DFT results

Task: estimate the r2SCAN+rVV10 result for HfSe3(001) (P21/m) on an YNbO4(010) (C2/c) substrate.
Answer: work of interfacial separation 0.35 J/m2, minimum distance across the interface d_min 3.15 Å and interfacial dipole energy -0.28 eV

Task: estimate the r2SCAN meta-GGA result for monoclinic RuCu2Zn8 (C2/m).
Answer: plasma frequency 4.89 eV, root mean square (RMS) electron velocity on the Fermi surface 6.85 ×10⁵ m/s, ρλ 15.0 ×10⁻¹⁶ Ω m², smallest intraband plasma frequency 4.04 eV, largest principal plasma frequency 5.44 eV and ρλ product along the best axis 12.2 ×10⁻¹⁶ Ω m²

Task: estimate the r2SCAN+SOC result for holes in IrBiP (P21/c) (remark: The undoped crystal's own electrons and holes change the coefficient by 10 μV/K or more up to 10¹⁸ per cm³ at 300 K, up to 10¹⁹ at 600 K and up to 10²⁰ at 900 K, and the second set's often at heavier doping and lower temperature too. Those values, of which some even have their sign reversed, hang on the gap, and on giving electrons and holes the same relaxation time. r2SCAN usually makes a gap too narrow. HSE06 gives these bands a gap of 0.44 eV).
Answer: Seebeck coefficient (1e+18 cm⁻³ doping, 300 K) 452 uV/K, Seebeck coefficient (1e+19 cm⁻³ doping, 300 K) 338 uV/K, Seebeck coefficient (1e+20 cm⁻³ doping, 300 K) 157 uV/K and Seebeck coefficient (1e+21 cm⁻³ doping, 300 K) 39 uV/K

Task: estimate the HSE06+SOC result for holes in rhombohedral BiSc(BO3)2 (R-3).
Answer: (S²σ/τ)_max at room temperature 28 ×10¹⁰ W/(m K² s), (S²σ/τ)_max at T = 600 K 45 ×10¹⁰ W/(m K² s) and (S²σ/τ)_max at T = 900 K 49 ×10¹⁰ W/(m K² s)

Q: What does HSE06+BSE give for Sr2TiSnO6 (C2/m)?
A: The binding energy E_bind of the lowest momentum-direct exciton is 0.687 eV and the BSE refractive index at 589 nm is 2.257.

Task: estimate the r2SCAN meta-GGA result for monoclinic IrTe2 (C2/m) (remark: metallic, and in good metals electrons carry most of the heat).
Answer: electron thermal conductivity ke at room temperature (WF law) 24 W/mK, B/G 1.80, vl 4.04 km s⁻¹, transverse speed of sound 2.28 km s⁻¹, Debye velocity 2.54 km s⁻¹, Debye temperature (ΘD) 261 K and minimum lattice thermal conductivity κ_min 0.57 W/mK
Experimentally, it has a Debye temperature of 240 K (polycrystal, calorimetric, low-temperature specific heat).

Task: estimate the r2SCAN meta-GGA result for cubic MgPdCuIn (F-43m).
Answer: mean Mg Bader volume 5.7 Å3, mean Pd Bader volume 22.9 Å3, mean Cu Bader volume 17.2 Å3 and mean In Bader volume 18.9 Å3

Task: estimate the r2SCAN+rVV10 result for monoclinic CsYHgI6 (C2).
Answer: EFG tensor eigenvalue Vzz for Cs 1.86 ×10²¹ V/m², electric field gradient asymmetry η at the cesium nucleus 0.89, Cs NQCC (absolute value) 0.154 MHz, highest NQR transition frequency for Cs 0.030 MHz, EFG tensor eigenvalue Vzz for Y -5.55 ×10²¹ V/m² and electric field gradient asymmetry η at the yttrium nucleus 0.03

Q: What does r2SCAN meta-GGA give for KTi2F6 (Fm-3m)?
A: The polarization-dependent reflectance difference (633 nm) is 0 points, the mean interband contribution to Im ε between 800 and 2500 nm is 0.0, the volume-normalized absorption cross-section of a small spherical particle in water, averaged over λ = 700–1350 nm is 31.4 μm² per μm³ and the volume-normalized absorption cross-section of a small spherical particle in water, averaged over λ = 400–700 nm is 0.6 μm² per μm³.

Task: estimate the AM05 result for cubic IrPt3 (Pm-3m) (constrained to the IrRh3 lattice).
Answer: calculated energy gap 0.0 eV

Q: What does r2SCAN meta-GGA give for La4InGe2 (I-42d)?
A: The 5d orbital population per La atom (occupied states) is 2.0, the EF-referenced center of mass of the occupied La 5d partial DOS is -1.48 eV, the 4f orbital population per La atom (occupied states) is 0.1, the EF-referenced center of mass of the occupied La 4f partial DOS is -0.89 eV, the 5s orbital population per In atom (occupied states) is 1.2 and the EF-referenced center of mass of the occupied In 5s partial DOS is -5.07 eV.

Q: What does revTPSS give for tetragonal HfGeO4 (I41/a)?
A: The formation enthalpy is -2.6 eV atom⁻¹.

Q: What does HSE06+SOC give for holes in cubic Ag2MoO4?
A: The Seebeck coefficient (1e+18 cm⁻³ doping, 300 K) is 631 uV/K, the Seebeck coefficient (1e+19 cm⁻³ doping, 300 K) is 434 uV/K, the Seebeck coefficient (1e+20 cm⁻³ doping, 300 K) is 251 uV/K and the Seebeck coefficient (1e+21 cm⁻³ doping, 300 K) is 130 uV/K.

Q: What does r2SCAN+rVV10 give for C(111) (Fd-3m) on an InP(111)A (F-43m) substrate, fit 4?
A: The minimum distance across the interface d_min is 1.88 Å and the interfacial dipole energy is -0.445 eV.

Q: What does r2SCAN meta-GGA give for cubic Ra2EuTeO6 (Fm-3m)?
A: The mean Ra Bader volume is 26.7 Å3, the mean Eu Bader volume is 16.2 Å3, the mean Te Bader volume is 8.9 Å3 and the mean O Bader volume is 14.3 Å3.

Task: estimate the r2SCAN meta-GGA result for a (100) slab of monoclinic Na(H3PO4)(H2PO4) (P21/c) (terminated by H over H and O and, on the other side, terminated by Na over O).
Answer: avg. surface energy γs 0.27 J/m2, offset of occupied surface levels above the VB edge 0.48 eV and half the trace of the mean surface stress tensor (tensile positive) 0.1 N/m